{"formula": "CoAl2O4", "sg": "Fd-3m", "xc": "r2SCAN+U", "remark": "without LO-TO splitting", "ω_max(Γ) [cm^-1]": 785, "observed": "highest zone-centre phonon 755 cm⁻¹ (single crystal, Raman)"}
{"formula": "LaIrO5", "sg": "P-1", "xc": "r2SCAN", "elastic stiffness constant C11 [GPa]": 101, "elastic stiffness constant C12 [GPa]": 64.3, "elastic stiffness constant C13 [GPa]": 33.4, "elastic stiffness constant C22 [GPa]": 159, "elastic stiffness constant C23 [GPa]": 52.0, "elastic stiffness constant C33 [GPa]": 118}
{"formula": "IrCrBr6", "sg": "C2, #5", "xc": "r2SCAN+U+rVV10", "electron mass 5° off the [101] direction [m₀]": 1.4, "effective mass of electrons along the crystallographic b axis [m₀]": 6.3, "electron mass 6° off the [10−1] direction [m₀]": 20}
{"formula": "Ca4YO10B3", "sg": "Cm, #8", "xc": "r2SCAN", "Y 4d orbital occupancy per atom": 1.2, "occupied Y 4d band center relative to the valence band maximum [eV]": -2.27, "B 2p orbital occupancy per atom": 1.1, "occupied B 2p band center relative to the valence band maximum [eV]": -4.13, "O 2p orbital occupancy per atom": 5.1, "occupied O 2p band center relative to the valence band maximum [eV]": -2.28}
{"formula": "AlFeGe2", "sg": "P-3m1, #164", "xc": "r2SCAN", "remark": "the magnetic order is undecided", "net magnetization [Bohr magnetons per atom]": 0.00}
{"formula": "BiLa7Sb2N2", "sg": "I4/mmm, #139", "xc": "r2SCAN+rVV10", "color coordinate L*": 60, "CIE a*": -2, "b* coordinate in CIELAB colour space": -12, "CIELAB chroma": 12}
{"formula": "KBa3Mn6Ga2As8", "sg": "P-3m1", "case": "j: 1.1, double counting: fixed, bands: r2scan, kelvin: 600", "xc": "r2SCAN+DMFT at 600 K with J = 1.1 eV and a fixed double counting, paramagnetic, with an assumed rate for phonons", "remark": "sensitive to the assumed scattering", "Seebeck coefficient S of the paramagnetic phase at T = 600 K from DMFT [uV/K]": -10}
{"formula": "CaMgZn17", "sg": "R3m", "xc": "r2SCAN", "shortest Zn–Zn bond length [Å]": 2.54, "dNN(Mg–Zn) [Å]": 3.04, "dNN(Ca–Zn) [Å]": 3.14}
{"formula": "SrBaSiS4", "sg": "P21/m, #11", "xc": "r2SCAN+rVV10", "magnitude of CQ(Sr) [MHz]": 30.7, "highest pure quadrupole resonance frequency of strontium [MHz]": 4.96, "principal EFG component Vzz at the Si site [×10²¹ V/m²]": 0.34, "silicon electric field gradient (EFG) asymmetry parameter": 0.03}
{"formula": "SnCd4Se5(100)", "sg": "I4/mmm, #139", "case": "8.1 Å thin film", "xc": "r2SCAN", "surface energy σ [J m⁻²]": 0.32}
{"formula": "C16H8F6O2", "sg": "P21/c, #14", "xc": "r2SCAN+rVV10", "density of states effective mass for electrons [m₀]": 6.0, "electron effective density of states (Nc) at room temperature [cm⁻³]": 3.7e+20, "E_CB2 − E_CB1 [eV]": 0.00, "effective mass of holes [m₀]": 3.0, "density-of-states mass md* for holes [m₀]": 8.4, "Nv at room temperature [cm⁻³]": 6.1e+20}
{"formula": "melt-quenched amorphous Ti0.65Ga0.13La0.12Hf0.1O1.875", "xc": "r2SCAN+rVV10", "remark": "a learned potential made the glass", "average Born effective charge of Ga [e]": 3.41, "average Born effective charge of Hf [e]": 5.37, "average Born effective charge of La [e]": 4.49, "average Born effective charge of O [e]": -2.55, "average Born effective charge of Ti [e]": 5.04}